Calculated properties

compound	symmetry	system	theory	remark	result	measured
CaBe2Ge2-type Ir2YSi2	-	-	r2SCAN meta-GGA	-	elastic stiffness constant C11 280 GPa; elastic stiffness constant C12 155 GPa; elastic stiffness constant C13 146 GPa; elastic stiffness constant C33 296 GPa; elastic stiffness constant C44 72.7 GPa; elastic stiffness constant C66 73.5 GPa	-
GaY4Ge3	Pmm2	-	r2SCAN meta-GGA	-	product of resistivity and electron mean free path along the least favourable axis 67.7 ×10⁻¹⁶ Ω m²	-
ZnAu2(CN)8·8H2O	P-1	-	r²SCAN+rVV10	-	average QTAIM charge of Zn 1.45 e; average QTAIM charge of Au 0.87 e; average QTAIM charge of C 0.93 e; average QTAIM charge of O -1.26 e; average QTAIM charge of N -1.35 e; average QTAIM charge of H 0.64 e	-
ordered TeOI3.5Br0.5	P1	-	sX-LDA	-	average volume per atom 35.2 Å^3/atom	-
Cd5FeY	P4/mmm	-1.6% (110) biaxial strain	PBEsol+DMFT	not the ground state	largest paramagnetic-state d-shell local moment at long times 2.163 μ_B; largest instantaneous d-shell moment m_inst 2.390 μ_B	-
rhombohedral indium monoselenide (0001)/copper gallium diselenide (101) stack	-	-	r²SCAN+rVV10	-	work of separation per unit area 0.192 J/m^2; shortest nearest-neighbor distance across the interface 2.54 Å; interfacial dipole shift -0.297 eV	-
PdAg2Tl2O6	C2/m	-	r2SCAN meta-GGA	-	n(Pd 4d) per atom summed over filled states 7.9; occupied Pd 4d band center relative to the valence band maximum -4.08 eV; n(O 2p) per atom summed over filled states 4.9; occupied O 2p band center relative to the valence band maximum -3.26 eV	-
GaAgSe2	R-3m	keeping the AgInSe2 lattice	DFT (PBEsol)	-	electronic density of states near the Fermi level (within about 0.2 eV) 0.385 states/eV per atom; average band velocity magnitude at E_F 4.889 10⁵ m/s	-
berlinite (AlPO4)	-	at 300 kelvin	r2SCAN meta-GGA	-	50% thermal conductivity accumulation frequency 67 cm⁻¹	-
C8H7N3O4	P-1	-	r²SCAN+rVV10	-	E above hull 257 meV/atom; cohesive energy (E_coh) 5.06 eV per atom; ρ_calc 1.71 g/cm^3	-
zinc rhodium oxide (110)/zinc orthostannate (010) [spinel (110)] stack, fit 2	-	-	r²SCAN+rVV10	-	work of separation per unit area 2.41 J/m^2; shortest nearest-neighbor distance across the interface 1.94 Å; interfacial dipole shift -0.701 eV	-
ordered Na0.5Li0.5ZnBr3	C2/c	-	HSE06 hybrid DFT	-	calculated direct gap E_g^dir 4.47 eV; calculated band gap including spin-orbit coupling 4.39 eV	-
51R-SiC	R3m	-	r2SCAN meta-GGA	-	maximum thickness-shear electromechanical coupling coefficient k² 0.0 %; thin-film piezo coefficient e31f (max.) 0.04 C m⁻²; maximum harvesting FOM (e_31,f)²/(ε_0ε_r) 0.02 GPa	-
CdGa2	I4/mmm	-	r2SCAN meta-GGA	-	B_0 57 GPa	-
ferroelectric NbLiO3	R3c	Hf_Li defect	r²SCAN with HSE06 band edges	further charges may be stable	no. of unpaired electrons for defect charge +3 0.00; no. of unpaired electrons for defect charge +2 1	-
SiAs2Se5	C2	-	r²SCAN+rVV10	-	magnetization M 0.00 μ_B/atom	-
Co3Y	R-3m	-	r2SCAN meta-GGA	-	D(E_F) 0.88 per eV per atom	-
inverse weberite MnFeF5·2H2O	-	-	HSE06 hybrid DFT	-	calculated band gap 2.58 eV	-
Sn2CuNiPd4	Pmmm	neutral V_Sn defect, vs. pure elements, 32 atoms/cell	vdW-DF2	doubtful: it includes the strain energy of another functional's geometry	formation enthalpy -0.17 eV	-
PbTe3	P4/mmm	on the lattice of SnTe3	HSE06 hybrid DFT	doubtful	electronic density of states near the Fermi level (within about 0.2 eV) 0.322 states/eV per atom; average band velocity magnitude at E_F 12.29 10⁵ m/s	-
Cr5Po2Te6	P-3m1	-	r²SCAN with spin-orbit coupling in second variation	-	orbital contribution μ_L to the moment of the most magnetic atom in r²SCAN -0.011 μ_B	-
anatase TiO2	-	-	HSE03	-	calculated smallest direct gap 3.700 eV	smallest direct gap 3.98 eV (anatase, experiment quoted from earlier work)
WMnYNaO6	P2_1	-	r²SCAN+U	-	maximum local moment m_max 4.16 μ_B; saturation magnetic polarisation J_s 0.00 T; FM stabilisation energy against the most favourable competing order -4 meV per magnetic atom	-
ZrCu2S3	C2/m	-	r²SCAN+SOC	The undoped crystal's own electrons and holes change the coefficient by 10 μV/K or more up to 10¹⁸ per cm³ at 600 K and up to 10¹⁹ at 900 K, and the second set's often at heavier doping and lower temperature too. Those values, of which some even have their sign reversed, hang on the gap, and on giving electrons and holes the same relaxation time. r2SCAN usually makes a gap too narrow	thermoelectric power of the undoped crystal along its lowest-resistivity direction at 600 K -232 uV/K; thermoelectric power of the undoped crystal along its lowest-resistivity direction at 900 K -192 uV/K; 600 K undoped thermopower along the axis of second-highest σ -324 uV/K; 900 K undoped thermopower along the axis of second-highest σ -226 uV/K; undoped Seebeck coefficient along the third-best conducting direction at 600 K -257 uV/K	-